| formula | symmetry | system | theory | remark | result | lab value |
|---|---|---|---|---|---|---|
| Mo(PO4)F | C2/m | - | r2SCAN+U | - | main component V_zz of the EFG tensor at F 8.64 ×10²¹ V/m²; η_Q(F) 0.79 | - |
| ilmenite-type LiTaO3 | - | - | DFT (r2SCAN) | - | G 40.0 GPa; Young's modulus E 105 GPa; Poisson's ratio (μ) 0.31; crystal density 7.01 g/cm^3; bulk modulus B 84.5 GPa; universal elastic anisotropy (A_U) 3.9 | LiTaO3 (R3c): Young's modulus = 200 GPa (approximate value), density = 7450 kg/m³ (single crystal, trigonal 3m), bulk modulus = 125.9 GPa (single crystal, 298 K, constant E, Reuss value from measured single-crystal elastic constants); LiTaO3 (trigonal, R3c): shear modulus = 92.02 GPa (298 K, Hill average of single-crystal elastic constants), Poisson's ratio = 0.207 (298 K, Hill average of single-crystal elastic constants) |
| AgBGeO4 | I-4 | - | MACE-MPA-0+D3(BJ) (machine-learned potential) | - | isotropic shear modulus μ (Hill approximation) 32.00 GPa; Hill-averaged Young's modulus 87.87 GPa; C11 182.7 GPa; C12 84.28 GPa; C13 94.14 GPa; C33 135.7 GPa | - |
| ThAuSi (10-10) surface | P-6m2 | terminated by a half layer of Au over Si and, on the other side, terminated by a half layer of Au over Th | DFT (r2SCAN) | - | γ_avg 1.61 J/m²; directionally averaged mean tensile surface stress f 1.9 N/m | - |
| Co2InSnO6 | R3 | at 300 K | r2SCAN+U | - | median free path ℓ of the phonons that carry heat 100 nm; κ-weighted median phonon speed 3.3 km s⁻¹; median relaxation time of heat-carrying phonons 24 ps | - |
| ErHCl | R-3m | - | r2SCAN+rVV10 | - | atomic volume 17.5 Å^3/atom | volume = 17.95 Å³/atom (diffraction) |
| Y3PdPt2 | Cmmm | - | DFT (r2SCAN) | - | ε′(633 nm) -5.2; imaginary dielectric function ε_2(633 nm) 9.5 | - |
| β-Al0.25Ga1.75O3/β-Al0.75In0.25GaO3 heterojunction, pseudomorphic on β-Ga2O3(−201) | - | - | a dielectric-dependent hybrid+SOC | - | conduction band offset ΔE_c (positive if lower in β-Al0.25Ga1.75O3) 0.373 eV; calculated energy gap of β-Al0.25Ga1.75O3 5.247 eV; calculated energy gap of β-Al0.75In0.25GaO3 5.527 eV | - |
| Cu2ScCrO4 | P-3m1 | at 300 K | r2SCAN+U | - | frequency at which the normalised accumulated lattice thermal conductivity for 100 nm crystallites reaches 50% 145 cm^-1; frequency at which the normalised accumulated lattice thermal conductivity for 100 nm crystallites reaches 90% 306 cm^-1 | - |
| In6N2P2SbAs | P1 | - | vdW-DF-cx | - | density of electronic states g(E) within roughly 0.4 eV on either side of the Fermi level 0.087 states/eV per atom | - |
| KSc3O5 | Pnma | - | r2SCAN+rVV10 | - | crystal density 3.44 g/cm^3; energy above the lowest-energy combination of other phases 33 meV atom⁻¹; atomisation energy per atom 6.60 eV atom⁻¹ | - |
| C4H24Cl2N8NiO8Se4 | P-1 | - | rVV10 | doubtful | electron effective mass 2.29 m₀ | - |
| TiNbRh4Al2 | Pmm2 | - | SevenNet-l3i5 (machine-learned potential) | - | isotropic shear modulus μ (Hill approximation) 47.90 GPa; Hill-averaged Young's modulus 131.1 GPa; Poisson's ratio (Hill) 0.369; aggregate compressional wave velocity V_P 5.244 km s⁻¹; polycrystalline shear wave velocity 2.391 km s⁻¹; θ_D from elastic constants 325.2 K | - |
| MgSi4N6 | P21/m | - | DFT (r2SCAN) | - | enthalpy of formation -1.06 eV atom⁻¹ | - |
| C2H18MnN2O12S2 | P-1 | - | r2SCAN+U+rVV10 | - | calculated E_g (direct) 4.74 eV | - |
| Li4SrAs2 | R-3m | - | DD-r2SCANH | - | calculated smallest direct gap 2.470 eV | - |
| ZnSiSb2 | I-42d | temperature: 300, mass of: Zn, mass: 112.4 | Boltzmann equation in r2SCAN+rVV10, with Zn's mass set to 112.4 | - | share of κ_lat due to interband phonon tunnelling at room temperature (r2SCAN, Boltzmann equation, mass substitution on one element) 1.01 %; r2SCAN BTE 4ph share of heat-carrying phonon scattering at room temperature with mass substitution on one element 12.2 %; mean free path above which phonons carry half of the heat at room temperature (Boltzmann transport equation, r²SCAN, altered mass for one element) 279.6 nm; lattice thermal conductivity along the a axis at room temperature from the Boltzmann transport equation in r2SCAN with the atomic mass of one element changed 12.57 W m⁻¹ K⁻¹; r2SCAN lattice thermal conductivity κ_lat in the b direction at room temperature from the Boltzmann transport equation with one element's mass altered 12.57 W m⁻¹ K⁻¹; c-axis lattice thermal conductivity at room temperature from the Boltzmann transport equation in r2SCAN with the atomic mass of one element altered 11.70 W m⁻¹ K⁻¹ | - |
| C4I2F6Te | C2/c | - | AM05 | - | electron effective mass 2.92 m₀ | - |
| C10H8N2O | P-1 | - | r2SCAN+rVV10 shifted to the HSE06 gap | - | calculated E_onset − E_g 0.06 eV; optical absorption edge at 10 μm⁻¹ (direct transitions only) 3.51 eV; α_dir(589 nm) 0.00 per μm; ideal solar cell efficiency for a 0.5 μm thick absorber with direct absorption only 2.4 % | - |
| Sc3HF2Br3I3 | Cm | - | HSE06+D3(BJ) | - | calculated band gap 2.96 eV | - |
| FrKTl2Cl8 | I-4 | - | r2SCAN+SOC | - | hole-band spin splitting 70 meV; energy separation of the spin-split conduction bands 0.00 meV | - |
| CaTa4S8 | P63/mmc | - | DFT (r2SCAN) | - | average QTAIM charge of Ca 1.55 e; average QTAIM charge of Ta 1.75 e; average QTAIM charge of S -1.07 e | - |
| NbVN2 | Imm2 | - | DFT (PBEsol) | - | a-axis lattice constant 2.846 Å; b 5.490 Å; c 4.904 Å; crystal density 7.449 g/cm^3; average nearest-neighbor distance ⟨d_NN⟩ 2.116 Å; shortest Nb–X distance (X in the first shell) 2.121 Å | - |
| Y5In4 | P63/mcm | - | DFT (r2SCAN) | - | mean Y Bader volume 19.2 Å³; mean In Bader volume 38.5 Å³ | - |